Simulation summary

MgNb2O6 (space group Pbcn), Ti on Nb's site
functional: r²SCAN with HSE06 band edges
unpaired electrons (charge +3): 0.00
unpaired electrons (charge +2): 1
unpaired electrons (charge +1): 0.00
unpaired electrons (charge -1): 0.00

Hf3GeCN (space group P-3m1)
functional: r²SCAN
field gradient Vzz (N): -0.41 ×10²¹ V/m²
field gradient's asymmetry (N): 0.00
quadrupole coupling size (N): 0.203 MHz
highest NQR line (N): 0.152 MHz

CdAl4SbAs2PSe (space group Pm)
functional: GGA-PBEsol
remark: doubtful: two programs disagree under PBEsol
electron effective mass: 0.21 electron masses

ordered Mg2IrSn0.5Ge0.5 (space group P-6m2)
functional: r²SCAN
interband ε2 (3 eV): 7.8
interband ε2 (5 eV): 8.8

ordered Sr0.5Ca0.5Cu2Ge (space group P-6m2)
functional: r²SCAN
electrons per atom (filled shells, Cu 3d): 9.8
band centre from the Fermi level (filled shells, Cu 3d): -3.47 eV
electrons per atom (filled shells, Ge 4s): 1.6
band centre from the Fermi level (filled shells, Ge 4s): -9.23 eV
electrons per atom (filled shells, Ge 4p): 3.9
band centre from the Fermi level (filled shells, Ge 4p): -3.20 eV

Mg2Y3Au2AgIn (space group Cm), platinum replacing gold, 1/6 substitution
functional: HSE
substitution energy: -0.94 eV

CaPtGe (space group Pnma)
functional: r²SCAN
mean Bader charge (Ca): 1.40 e
mean Bader charge (Pt): -1.36 e
mean Bader charge (Ge): -0.04 e

indium monosulfide (InS) (space group R-3m)
functional: r²SCAN+D3(BJ)-ATM+SOC
electron effective mass: 0.18 electron masses
expt.: InS (orthorhombic, Pnnm): electron mass 0.4 m_e

LiSrFeF6 (space group P21/c)
functional: r²SCAN+U shifted to the HSE06 gap
refractive index at long wavelengths: 1.48
electronic permittivity: 2.19
refractive index at 589 nm: 1.49
birefringence at long wavelengths: 0.013
birefringence at 589 nm: 0.014
Abbe number: 58

Rb2Ba2Ca3H12 (space group R-3)
functional: an estimate of Ce³⁺'s light (PBEsol ΔSCF and a learned potential's force constants)
estimated Stokes shift of Ce³⁺: 0.34 eV
estimated width of each of Ce³⁺'s two emission bands at 300 K: 344 meV

crystalline ZrN on amorphous HfO2 with 2 O/nm² between them
functional: r²SCAN
remark: a learned potential made the glass; this method failed its lab check
effective work function: 4.011 eV

La2ZnGe3 (space group Fmmm)
functional: r²SCAN
density: 6.71 g/cm³

Sc2S5 (space group P-1)
functional: r²SCAN+rVV10
volume: 24.4 Å³ per atom

LaPt2Cu (space group R-3m)
functional: r²SCAN
quadrupole coupling size (Cu): 25.2 MHz
highest NQR line (Cu): 12.6 MHz

YScO3 (space group Pnma), Sc on Y's site
functional: r²SCAN with HSE06 band edges
remark: further charges may be stable
unpaired electrons (charge 0): 0.00
unpaired electrons (charge -1): 1
unpaired electrons (charge -2): 0.00

Zr2Ti3In3 (space group Immm)
functional: r²SCAN
states at the Fermi level: 0.58 per eV per atom